[r2SCAN] cubic ScNi₅ (F4̄3m), (111) plane strained biaxially by +0.8%: wavenumber of the lowest-lying optical phonon at the Brillouin zone centre (negative if imaginary) = 104.9 cm⁻¹
[PET-OMat-S (machine-learned potential)] In4N2PAs (P3m1): wavenumber of the lowest-lying optical phonon at the Brillouin zone centre (negative if imaginary) = 36.37 cm⁻¹
[r2SCAN] trigonal ordered AlTlTe₀.₅Se₁.₅ (P3m1): wavenumber of the lowest-lying optical phonon at the Brillouin zone centre (negative if imaginary) = 30.62 cm⁻¹
[optB88-vdW] rhombohedral LaCo (R3̄m): wavenumber of the lowest-lying optical phonon at the Brillouin zone centre (negative if imaginary) = 51.49 cm⁻¹
[HSE06] hexagonal NbB₂ (P6₃/mmc): wavenumber of the lowest-lying optical phonon at the Brillouin zone centre (negative if imaginary) = 122.9 cm⁻¹
[MACE-MPA-0+D3(BJ) (machine-learned potential)] trigonal HfPt₃S₈ (P3̄m1), (0001) plane strained biaxially by +1.5%: wavenumber of the lowest-lying optical phonon at the Brillouin zone centre (negative if imaginary) = 19.31 cm⁻¹
[PBEsol] tetragonal HfPd₂Ag (I4/mmm): wavenumber of the lowest-lying optical phonon at the Brillouin zone centre (negative if imaginary) = 113.7 cm⁻¹
[PBEsol] MgCuNiAl (F-43m): wavenumber of the lowest-lying optical phonon at the Brillouin zone centre (negative if imaginary) = 134.9 cm⁻¹, λ = 0.245, electronic mean free path ℓ at room temperature = 17.69 nm
[PET-OMat-S (machine-learned potential)] TiAg2 (P4/nmm): wavenumber of the lowest-lying optical phonon at the Brillouin zone centre (negative if imaginary) = 62.65 cm⁻¹
[PET-OMat-S (machine-learned potential)] CaCu2SiAs (I4mm): wavenumber of the lowest-lying optical phonon at the Brillouin zone centre (negative if imaginary) = 72.62 cm⁻¹
[r2SCAN] Cr5Te (Cmmm), at 8 GPa: wavenumber of the lowest-lying optical phonon at the Brillouin zone centre (negative if imaginary) = 75.54 cm⁻¹
[PET-MAD-S 1.6 (machine-learned potential)] rhombohedral KMg₄As₃ (R3̄m), in the unit cell of KMg₄Sb₃: wavenumber of the lowest-lying optical phonon at the Brillouin zone centre (negative if imaginary) = 55.51 cm⁻¹
[rVV10] Pt5S3Se5Te2 (P3m1), -3% biaxial strain in the (0001) plane, other dimensions held: wavenumber of the lowest-lying optical phonon at the Brillouin zone centre (negative if imaginary) = 16.47 cm⁻¹
[SevenNet-0 (machine-learned potential)] orthorhombic ordered NbW₀.₅Mo₀.₅O₄ (Cmmm) (remark: doubtful: it relaxed to a cell whose proportions differ from the given one's by over 8%): wavenumber of the lowest-lying optical phonon at the Brillouin zone centre (negative if imaginary) = -177.0 cm⁻¹
[PBEsol] rutile GeO₂ (P4₂/mnm), [110] axis strained by +2%, remaining dimensions unchanged: wavenumber of the lowest-lying optical phonon at the Brillouin zone centre (negative if imaginary) = 156.1 cm⁻¹, mean electronic dielectric constant ε∞ = 4.506, directionally averaged long-wavelength refractive index = 2.123; vs experimental value: unstrained GeO2 (P42/mnm): electronic permittivity 4.1 (in the basal plane); unstrained GeO2 (tetragonal, rutile, P42/mnm): refractive index 2.05
[PBEsol] tetragonal ordered Sr₀.₅Ca₁.₅Zn (P4mm): wavenumber of the lowest-lying optical phonon at the Brillouin zone centre (negative if imaginary) = 47.25 cm⁻¹, 300 K lattice-scattering resistivity in the basal plane = 21.83 uOhm cm, phonon-limited resistivity along the c axis at room temperature = 21.77 uOhm cm, λ = 0.248, electronic mean free path ℓ at room temperature = 9.086 nm
[PET-OMat-S (machine-learned potential)] orthorhombic Mn₂B₂Ga (Cmmm): wavenumber of the lowest-lying optical phonon at the Brillouin zone centre (negative if imaginary) = 150.7 cm⁻¹
[r2SCAN] Pt3S (Cmcm): wavenumber of the lowest-lying optical phonon at the Brillouin zone centre (negative if imaginary) = 14.66 cm⁻¹
[PET-OMat-S (machine-learned potential)] rhombohedral KReCl₆ (R3̄) (remark: doubtful: it relaxed to a cell whose proportions differ from the given one's by over 8%): wavenumber of the lowest-lying optical phonon at the Brillouin zone centre (negative if imaginary) = 35.16 cm⁻¹
[MACE-MPA-0 (machine-learned potential)] tetragonal ordered CuSn₀.₅Ge₀.₅P₂ (I4̄): wavenumber of the lowest-lying optical phonon at the Brillouin zone centre (negative if imaginary) = 80.87 cm⁻¹
[PBEsol] tetragonal ordered Zn₂PI₀.₅Br₀.₅ (I4̄): wavenumber of the lowest-lying optical phonon at the Brillouin zone centre (negative if imaginary) = 42.61 cm⁻¹, mean electronic dielectric constant ε∞ = 7.102, directionally averaged long-wavelength refractive index = 2.665, signed birefringence (nε − nω) = 0.002
[PET-OMat-S (machine-learned potential)] tetragonal K₂CaCdSb₂ (P4̄m2): wavenumber of the lowest-lying optical phonon at the Brillouin zone centre (negative if imaginary) = 67.43 cm⁻¹, lattice thermal conductivity (κxx + κyy + κzz)/3 at room temperature = 1.120 W/m-K, in-plane (⊥ c) lattice thermal conductivity at room temperature = 1.345 W/m-K, lattice thermal conductivity in the c direction at room temperature = 0.671 W/m-K, average lattice thermal conductivity of the isotopically pure crystal at room temperature = 1.125 W/m-K
[PBEsol] Ruddlesden-Popper Ba2ZrO4 (I4/mmm): wavenumber of the lowest-lying optical phonon at the Brillouin zone centre (negative if imaginary) = 78.03 cm⁻¹
[LDA] tetragonal ScZrSi₂Bi₂ (P4mm): wavenumber of the lowest-lying optical phonon at the Brillouin zone centre (negative if imaginary) = 77.65 cm⁻¹